{"formula": "NaCeTe2", "sg": "I41/amd", "xc": "DFT-r2SCAN", "density [g/cm³]": 5.13, "energy above competing phases [meV/atom]": 16, "cohesive energy [eV/atom]": 3.99}
{"formula": "GeO₂", "sg": "I4₁/amd", "case": "spin-unpolarized", "xc": "r²SCAN+U", "volume [Å³ per atom]": 10, "experimental value": "GeO2 (P42/mnm): volume 9.26 Å³/atom (diffraction)"}
{"formula": "Li2MgO2", "sg": "Pbcn", "xc": "DFT-r2SCAN", "computed band gap [eV]": 4.8}
{"formula": "Th2RuSi3", "sg": "Imm2", "xc": "DFT-r2SCAN", "density [g/cm³]": 8.73, "energy above competing phases [meV/atom]": 51, "cohesive energy [eV/atom]": 6.17, "states at Fermi level [per eV per atom]": 0.45}
{"formula": "Sc3PbS4", "sg": "Pm-3m", "xc": "DFT-PBEsol", "remark": "doubtful: the cell and its end members may not have kept one structure", "energy of mixing from ScS and PbS in the Fm-3m structure [meV/atom]": 214.5}
{"formula": "PdGeP (013)", "sg": "Pbca", "xc": "r²SCAN+rVV10", "work function [eV]": 4.8}
{"formula": "FeF4", "sg": "P21/c", "xc": "r²SCAN+U", "magnetisation [T]": 0.00, "lead of parallel spins over the best other order [meV per magnetic atom]": -14.9}
{"formula": "WSiAs", "sg": "P4/nmm", "xc": "DFT-PBE", "density of states within about 0.2 eV of the Fermi level [states/eV per atom]": 0.523, "shear modulus (Hill average) [GPa]": 80.38, "Young's modulus (Hill average) [GPa]": 208.2, "elastic constant C11 [GPa]": 228.3, "elastic constant C12 [GPa]": 148.6, "elastic constant C13 [GPa]": 123.1}
{"formula": "Rh₂EuSi₂", "sg": "I4/mmm", "xc": "DFT-r2SCAN", "shear modulus [GPa]": 86, "Young's modulus [GPa]": 209}
{"formula": "Cs3Ag2O4", "sg": "Cmcm", "xc": "DFT-r2SCAN", "density [g/cm³]": 5.48, "energy above competing phases [meV/atom]": -4, "cohesive energy [eV/atom]": 3.02}
{"formula": "ordered Ba₀.₇₅Ca₀.₂₅Se", "sg": "P3̄m1", "xc": "DFT-r2SCAN", "density [g/cm³]": 4.65, "energy above competing phases [meV/atom]": 94, "cohesive energy [eV/atom]": 4.57}
{"formula": "PdBa₂H", "sg": "P4/mmm", "xc": "DFT-r2SCAN", "density [g/cm³]": 5.06, "energy above competing phases [meV/atom]": 94, "cohesive energy [eV/atom]": 3.09, "states at Fermi level [per eV per atom]": 0.57}
{"formula": "CoCsO₂", "sg": "I4̄2d", "xc": "r²SCAN+U+rVV10", "density [g/cm³]": 5.31, "energy above competing phases [meV/atom]": 16}
{"formula": "PbF₂", "sg": "Fm3̄m", "xc": "DFT-PBE", "remark": "without LO-TO splitting", "highest zone-center phonon [cm⁻¹]": 240, "experimental value": "highest zone-centre phonon 257 cm⁻¹ (300 K, Raman scattering)"}
{"formula": "MoAs", "sg": "I41md", "xc": "PET-OMAD-S (machine-learned potential)", "volume [Å³ per atom]": 16}
{"formula": "SnGeSi2O8", "sg": "P1", "case": "+1% biaxial strain in the (001) plane, other dimensions held", "xc": "DFT (LDA)", "electron effective mass [electron masses]": 0.56}
{"formula": "ErTaO4", "sg": "P2/c", "xc": "PBEsol, at 300 K with vibrations", "volume at 300 K with vibrations by PBEsol [Å³ per atom]": 11.96, "experimental value": "volume 12.17 Å³/atom (diffraction)"}
{"formula": "CoTiB", "sg": "Pnma", "xc": "DFT-r2SCAN", "density [g/cm³]": 6.37, "energy above competing phases [meV/atom]": 77, "cohesive energy [eV/atom]": 5.82, "states at Fermi level [per eV per atom]": 0.54}
{"formula": "Pd₃K₂Te₄", "sg": "Fmmm", "xc": "r²SCAN+rVV10", "volume [Å³ per atom]": 29}
{"formula": "Sc₂OCl", "sg": "R3̄m", "xc": "r²SCAN+rVV10", "formation energy [eV per atom]": -2.2}
{"formula": "C", "sg": "Fd3̄m", "case": "+1.6% (001) biaxial strain", "xc": "LCBOP (force field)", "energy relative to the unstrained cell [meV/atom]": 10.04, "mean in-plane stress, positive in tension [GPa]": 17.05}
{"formula": "TiLi₃KSe₄", "sg": "R3m", "xc": "r²SCAN+rVV10", "density [g/cm³]": 2.94, "cohesive energy [eV/atom]": 3.79}
{"formula": "phenacite-type Ge₃N₄", "case": "+2% [0001] uniaxial strain, lateral dimensions fixed", "xc": "DFT-PBE", "electron effective mass [electron masses]": 0.22}
{"formula": "Sn₂ZnMgO₆", "sg": "Pm", "case": "superlattice, 1/1 stacking", "xc": "DFT-PBE", "remark": "doubtful: it includes the strain energy of another functional's geometry", "formation energy [eV per atom]": -1.6}